{"compound": "Zr3Al", "space_group": "Pm-3m", "system": "at 6 GPa", "method": "r2SCAN", "N(E) within ~0.2 eV of E_F [states/eV per atom]": 0.655, "average Fermi velocity [10⁵ m/s]": 3.580}
{"compound": "SrI2", "space_group": "R-3", "method": "r2SCAN+rVV10", "heat of formation [eV/atom]": -1.89, "observed": "SrI2 (Pbca): formation enthalpy = -558.1 kJ/mol (298 K)"}
{"compound": "C15 TaV2", "space_group": "Fd-3m", "system": "(001)-plane biaxial strain: +1%", "method": "PET-OMAD-S (machine-learned potential)", "V/N [Å³/atom]": 14.7, "observed": "unstrained TaV2 (Fd-3m): volume = 15.29 Å³/atom (diffraction)"}
{"compound": "lithium barium aluminum silicide LiBa2AlSi2", "space_group": "P-4m2", "method": "PBE", "heat of formation [eV/atom]": -0.39}
{"compound": "GaAl2BN4", "space_group": "I-42m", "system": "(100)-plane biaxial strain: +0.8%", "method": "LDA", "hole effective mass (harmonic mean over directions) [mₑ]": 0.617}
{"compound": "MoFe2B", "space_group": "Cmcm", "method": "a learned potential, quasi-harmonic to first order, on a structure that the potential relaxed and DFT didn't", "average linear thermal expansion coefficient at 300 K (machine-learning potential) [×10⁻⁶ K⁻¹]": 7.1, "linear thermal expansivity α averaged over 300–1000 K with a machine-learned force field [×10⁻⁶ K⁻¹]": 8.0, "mean Grüneisen constant at 300 K using a machine-learned force field": 1.49, "(∂P/∂T)_V at 300 K from a machine-learned interatomic potential [MPa/K]": 4.86, "a-axis CTE at 300 K (MLIP) [×10⁻⁶ K⁻¹]": 9.1, "linear thermal expansion coefficient along the b axis at 300 K from a machine-learned potential [×10⁻⁶ K⁻¹]": 5.8}
{"compound": "potassium lithium iridium silicide KLiIr4Si4", "space_group": "P4/mmm", "system": "(001) face", "method": "PBE", "surface formation energy [J m⁻²]": 0.33}
{"compound": "tin molybdenum oxide SnMoO4", "space_group": "I41/a", "method": "HSE06", "theoretical min. direct gap [eV]": 2.46}